{"formula": "CsCl-type CsI", "sg": "Pm-3m", "case": "at 8 GPa", "xc": "r²SCAN", "remark": "doubtful", "harmonic mean of the directional hole effective masses [mₑ]": 0.615}
{"formula": "V2F5", "sg": "C2/c", "xc": "r2SCAN+U+rVV10", "remark": "the magnetic order is undecided", "largest atomic magnetic moment [μB]": 1.90, "volume magnetization μ_0M [T]": 0.70, "modulus of the electron spin polarization P(E_F) [%]": 100, "E(lowest non-FM order) − E(FM) [meV per magnetic atom]": 3}
{"formula": "orthorhombic As4 Cs1 Fe4 K1", "sg": "Cmmm", "case": "-1.5% uniaxial deformation along [100]", "xc": "PBE", "average volume per atom [A^3/atom]": 21.1}
{"formula": "tetragonal Al1 Sc1 Te1", "sg": "P4/nmm", "xc": "PBEsol", "ρ_calc [g/cm3]": 5.05, "density of states at the Fermi level [per eV per atom]": 0.80}
{"formula": "trigonal B5 Ca2 Pt9", "sg": "P3m1", "xc": "r²SCAN", "ρ_calc [g/cm3]": 12.87, "energy above the convex hull of competing phases [meV atom⁻¹]": 39, "cohesion energy [eV per atom]": 5.95, "density of states at the Fermi level [per eV per atom]": 0.40}
{"formula": "orthorhombic In2 N3 Y1", "sg": "Cmc21", "xc": "HSE06", "computed minimum direct band gap [eV]": 2.27}
{"formula": "tetragonal Cu1 In1", "sg": "P4/nmm", "xc": "PBEsol", "N(E) within ~0.2 eV of E_F [states/eV per atom]": 0.380, "average band velocity magnitude at E_F [10⁵ m/s]": 11.08, "ħω_p (directional average) [eV]": 9.741, "free-carrier plasma energy in the ab plane [eV]": 9.707, "intraband plasma frequency ω_p (E ∥ c) [eV]": 9.809, "⟨ρλ⟩ (orientational average) [10⁻¹⁶ Ω m²]": 6.915}
{"formula": "θ-CuGa2", "xc": "PBEsol", "ratio of the resistivity along the least conductive direction to that along the most conductive": 1.34, "intrinsic (phonon-limited) resistivity along the easy transport direction at 300 K [uOhm cm]": 6.46, "square-wire resistivity ρ (w = 8 nm, T = 300 K) [uOhm cm]": 13.9, "Drude scattering time τ at 300 K [fs]": 11.0, "unscreened plasma energy ħω_p calculated with the PBEsol functional [eV]": 7.92, "phonon-limited electrical resistivity at 77 K from the Ziman formula [uOhm cm]": 1.27}
{"formula": "trigonal Al2 Cu6 Ga1 In3 O12", "sg": "P-31m", "case": "ε_biax = +2% in the (0001) plane", "xc": "PET-OMat-S (machine-learned potential)", "average volume per atom [A^3/atom]": 12.8}
{"formula": "orthorhombic Al1 Ga1 O3", "sg": "Pmn21", "case": "(100) facet, 10.7 Å thick film", "xc": "HSEsol", "remark": "doubtful: the cells may differ in a second way, such as a distortion that only some of them made, so their differences needn't come from the stated change", "surface electron affinity (EA) [eV]": 4.04}
{"formula": "LiBaI2Br", "sg": "Cmcm", "xc": "r²SCAN", "magnetization M [Bohr magnetons per atom]": 0.00}
{"formula": "orthorhombic Ba1 O3 Ti1", "sg": "Amm2", "xc": "GW (G₀W₀@PBE)", "computed bandgap [eV]": 3.62, "experimental value": "Ba1 O3 Ti1 (P4mm): band gap = 3.2 eV (undoped)"}
{"formula": "monoclinic Bi1 Te6 Y3", "sg": "Pm", "xc": "PBE", "magnetization M [Bohr magnetons per atom]": 0.00}
{"formula": "rhombohedral Bi3 Rb1 Te1 Ti3", "sg": "R-3m", "xc": "r²SCAN", "current spin polarisation (positive for majority spin) [%]": 0.0, "lowest Drude plasma frequency in any crystal direction [eV]": 0.25, "ħω_p (largest principal component) [eV]": 2.92, "resistivity–mean free path product [10⁻¹⁶ Ω m²]": 35.6, "resistivity–mean free path product along the most favorable axis [10⁻¹⁶ Ω m²]": 23.9, "rms Fermi velocity [10⁵ m/s]": 3.78}
{"formula": "triclinic Bi1 Li11 O8", "sg": "P-1", "xc": "r²SCAN", "ρ_calc [g/cm3]": 3.64, "energy above the convex hull of competing phases [meV atom⁻¹]": 32, "cohesion energy [eV per atom]": 3.96}
{"formula": "Na2OsTaO6", "sg": "P21/c", "xc": "r²SCAN", "magnetization M [Bohr magnetons per atom]": 0.00}
{"formula": "InCu2Sb", "sg": "P-6m2", "xc": "r²SCAN", "N(E) within ~0.2 eV of E_F [states/eV per atom]": 0.300, "average band velocity magnitude at E_F [10⁵ m/s]": 10.03}
{"formula": "Li5Pb6", "sg": "Immm", "xc": "PBE", "ρ_calc [g/cm3]": 8.05, "energy above the convex hull of competing phases [meV atom⁻¹]": 28, "cohesion energy [eV per atom]": 2.56, "density of states at the Fermi level [per eV per atom]": 0.37}
{"formula": "orthorhombic B2 C4 Ca1", "sg": "Amm2", "xc": "r2SCAN+rVV10", "ρ_calc [g/cm3]": 2.31, "energy above the convex hull of competing phases [meV atom⁻¹]": -2, "cohesion energy [eV per atom]": 6.84}
{"formula": "triclinic Br6 Cu1 Li2 Mn1", "sg": "P1", "xc": "r2SCAN+U", "remark": "the magnetic order is undecided", "largest atomic magnetic moment [μB]": 4.45, "volume magnetization μ_0M [T]": 0.19, "E(lowest non-FM order) − E(FM) [meV per magnetic atom]": 0.2}
{"formula": "monoclinic Cl1 Mo1 Nb1 O5", "sg": "Pm", "xc": "r²SCAN", "ε_∞": 4.36}
{"formula": "cubic Ba1 Na1 Pt1 Sb1", "sg": "F-43m", "case": "(331) facet", "xc": "r²SCAN", "remark": "perhaps lowered by a distortion", "surface energy per unit area [J m⁻²]": 0.09}
{"formula": "tetragonal Ca1 Co2 Si2", "sg": "I4/mmm", "xc": "phonons alone in r2SCAN, at 300 K", "electronic mean free path ℓ at T = 300 K calculated with r²SCAN [nm]": 14.6}
{"formula": "orthorhombic Ge3 Li1 Sr2", "sg": "Pnnm", "case": "Li_{Ge}⁰ (4-fold site), 48-site supercell, all Δμ = 0 relative to the elemental phases", "xc": "PBEsol", "E_f [eV]": 1.30}
{"formula": "rhombohedral N2 Si1 Zn1", "sg": "R3m", "xc": "PBEsol", "remark": "doubtful", "mean high-frequency relative permittivity": 6.056, "mean long-wavelength refractive index": 2.461, "experimental value": "N2 Si1 Zn1 (Pna21): refractive index = 2.179 (film, at 676.4 nm, in the basal plane, TE min guided mode, assumed to be n_x)"}
{"formula": "LiBO2", "sg": "I-42d", "xc": "PBE", "average volume per atom [A^3/atom]": 7.3, "experimental value": "LiBO2 (P21/c): volume = 9.26 Å³/atom (diffraction)"}
{"formula": "orthorhombic Li1 O4 Tl2 V1", "sg": "Cmc21", "xc": "HSE06", "computed bandgap [eV]": 4.20}
{"formula": "hexagonal Se2 Ta1 Tl1", "sg": "P-6m2", "xc": "PBEsol", "room-temperature resistivity [uOhm cm]": 106.9}
{"formula": "rhombohedral Fe8 Sc1 Zr3", "sg": "R3m", "xc": "r²SCAN", "formation energy per atom [eV per atom]": -0.21}
{"formula": "beta-BaCu2S2", "case": "ε_biax = +1.5% in the (001) plane", "xc": "PET-MAD-S 1.6 (machine-learned potential)", "average volume per atom [A^3/atom]": 19.4, "experimental value": "unstrained BaCu2S2 (Pnma): volume = 19.67 Å³/atom (diffraction)"}
{"formula": "CdZnO2", "sg": "P3m1", "case": "(11-20) surface, 5.1 Å film", "xc": "PBEsol", "surface energy per unit area [J m⁻²]": 0.81}
{"formula": "urea phase I (CH4ON2)", "xc": "PBE", "magnetization M [Bohr magnetons per atom]": 0.00}